DFT results

Compound & Symmetry & System & Functional & Result \\
\hline
rocksalt quicklime & Fm$\bar{3}$m & - & a hybrid's calculation of manganese's light (HSE06 ΔSCF on r2SCAN+U's structure, scaled to measurement) & emission energy E$_{em}$ of Mn²⁺ 2.086 eV \\
RbCoTiTe3 & P21/m & - & r2SCAN+rVV10 & electric field gradient (EFG) V$_{zz}$ at rubidium nuclei -3.27 ×10²¹ V/m²; Rb-site field-gradient asymmetry parameter 0.05; absolute value of the nuclear quadrupole coupling constant of rubidium 10.6 MHz; max. NQR freq. (Rb) 5.28 MHz; electric field gradient (EFG) V$_{zz}$ at cobalt nuclei 3.13 ×10²¹ V/m²; Co-site field-gradient asymmetry parameter 0.62 \\
Y$_2$MnCuSi$_4$ & Amm2 & - & MS-B86bl & density of states within about 0.2 eV of the Fermi energy 0.457 states/eV per atom; spin polarisation near the Fermi level -28.03 %; largest atomic spin magnetic moment 2.135 Bohr magnetons \\
Bi$_2$NpMoO$_8$ & Cmmm & - & r2SCAN shifted to the HSE06 gap & calculated absorption threshold measured from the band-gap energy 0.04 eV; E$_{onset}$ (direct absorption, α = 10/μm) 2.22 eV; α$_{dir}$(589 nm) 6.6 per μm; ideal solar cell efficiency η (thickness L = 0.5 μm, direct absorption) 30.1 % \\
rhombohedral Bi & R-3m & - & r2SCAN+rVV10 & ε$_2$ at 0.5 eV excluding the intraband (Drude) term 86; ε$_2$ at 0.75 eV excluding the intraband (Drude) term 71; ε$_2$ at 1 eV excluding the intraband (Drude) term 67; ε$_2$ at 1.25 eV excluding the intraband (Drude) term 67; ε$_2$ at 1.5 eV excluding the intraband (Drude) term 61; ε$_2$ at 2 eV excluding the intraband (Drude) term 46 \\
clinohedrite (CaZnSiO$_4$·H$_2$O) & - & - & r2SCAN & mean on-site force constant Φ$_{ii}$ of Ca 142 N/m; mean on-site force constant Φ$_{ii}$ of Zn 188 N/m; mean on-site force constant Φ$_{ii}$ of H 234 N/m; mean on-site force constant Φ$_{ii}$ of Si 730 N/m; mean on-site force constant Φ$_{ii}$ of O 331 N/m \\
Zr$_2$Co & I4/mcm & - & r2SCAN & centroid of the Zr-projected phonon DOS 138 cm^-1; centroid of the Co-projected phonon DOS 158 cm^-1 \\
Tl$_3$Fe$_2$S$_4$ & Pnma & - & r2SCAN & b-axis electron effective mass 1.6 m_e; electron effective mass along a 2.4 m_e; electron effective mass along c 9.2 m_e \\
ScV$_4$Al$_8$ & I4/mmm & - & r2SCAN & average QTAIM charge of Sc 1.51 e; average QTAIM charge of V 0.06 e; average QTAIM charge of Al -0.22 e \\
BiMg$_2$InO$_6$ & R3 & - & r2SCAN & formation energy -2.0 eV per atom \\
K$_2$PtAs$_2$ & Cmcm & at a temperature of 300 K & r2SCAN+rVV10 & median phonon mean free path for heat conduction 18 nm; median v$_g$ (heat carriers) 1.5 km/s; median phonon lifetime (heat-carrying modes) 11 ps \\
SbS$_2$ & C2/m & free carriers (electrons) & HSE06 with spin–orbit coupling & peak thermoelectric power factor per relaxation time at 300 K 11 ×10¹⁰ W/(m K² s); peak thermoelectric power factor per relaxation time at 600 K 21 ×10¹⁰ W/(m K² s); peak thermoelectric power factor per relaxation time at 900 K 30 ×10¹⁰ W/(m K² s) \\